With r²SCAN+rVV10 shifted to the HSE06 gap, we obtain for CdTbRbBr6 (No. 163) a refractive index at long wavelengths of 1.79, an electronic permittivity of 3.20, a refractive index at 589 nm of 1.83, a birefringence at long wavelengths of 0.018, a birefringence at 589 nm of 0.023 and a Abbe number of 28.

Calculations on Ti6BN3 (No. 11) with r²SCAN (remark: the magnetic order is undecided) yield a net moment of 0.03 μB per atom.

When ZnNaSb (P4/nmm) is measured, the thermal conductivity is 1.5 W/(m K) (polycrystal, 100% dense, 295 K, less the electrons' part, total less Wiedemann-Franz part). Calculations on ZnNaSb (No. 62) with HSE yield a lattice thermal conductivity along a at 300 K by the Boltzmann equation in HSE06 of 1.06 W/(m K), a lattice thermal conductivity along b at 300 K by the Boltzmann equation in HSE06 of 1.77 W/(m K), a lattice thermal conductivity along c at 300 K by the Boltzmann equation in HSE06 of 1.74 W/(m K), a free path beyond which half of the heat is carried at 300 K by the Boltzmann equation in HSE06 of 9.7 nm, a mean lattice thermal conductivity with one isotope of each element at 300 K by the Boltzmann equation in HSE06 of 1.53 W/(m K) and a share of the heat-carrying phonons' scattering that is by four-phonon collisions at 300 K by the Boltzmann equation in HSE06 of 10.0 %.

Calculations on NiCu2F5 (No. 63) with r²SCAN yield an energy of formation of -1.75 eV per atom.

With r²SCAN, we obtain for CaNiIn5 (P4/mmm) a width of hyperbolic range of 0.00 eV and a mean interband ε2 from 800 to 2500 nm of 48.

With r²SCAN+rVV10, we obtain for YTl3Cl6 (No. 5) an energy of formation of -1.78 eV per atom.

With r²SCAN, we obtain for RuGaSr4O8 (No. 65) an elastic constant (C44) of 67.6 GPa, an elastic constant (C55) of 78.9 GPa and an elastic constant (C66) of 68.2 GPa.

Calculations on Ta7V (R-3m) with SevenNet-l3i5 (machine-learned potential) yield a volume of 17.8 Å³ per atom.

With r²SCAN, we obtain for AuPd2Ca6 (No. 71) a states at the Fermi level per eV per atom of its element (Ca 3d) of 0.50, a states at the Fermi level per eV per atom of its element (Pd 4d) of 0.098 and a states at the Fermi level per eV per atom of its element (Au 5d) of 0.057.

With r²SCAN+rVV10, we obtain for 121Sb Mössbauer spectroscopy of MnCuSb2Se5 (No. 36) a mean isomer shift against InSb of -5.15 mm/s.

Calculations on B1 YN with r²SCAN+rVV10 yield a net moment of 0.00 μB per atom.

Calculations on CdSe (No. 152) with DFT-LDA (remark: doubtful: the result may owe much to the strain of another method's geometry) yield a density of states within about 0.2 eV of the Fermi level of 0.019 states/eV per atom.

Calculations on UBa2K3Te6 (No. 12) with r²SCAN+rVV10 yield a largest spin moment within a sphere of 1.70 μB.

With GGA-PBEsol, we obtain for La6SiPb2 (No. 38) an energy of formation of -0.53 eV per atom.

Calculations on Sc2MoRu3 (Cmmm) with r²SCAN (remark: metallic, and in good metals electrons carry most of the heat) yield a bulk over shear modulus of 2.04, a longitudinal sound speed of 6.00 km/s, a transverse sound speed of 3.27 km/s, a mean sound speed of 3.64 km/s, a Debye temperature of 433 K and a minimum lattice thermal conductivity of 1.1 W/(m K).

Calculations on TlCuCoCl4 (I-4) with r²SCAN+U+rVV10 yield a nearest neighbours (Co–Cl) of 2.30 Å, a nearest neighbours (Cu–Cl) of 2.30 Å and a nearest neighbours (Tl–Cl) of 3.15 Å.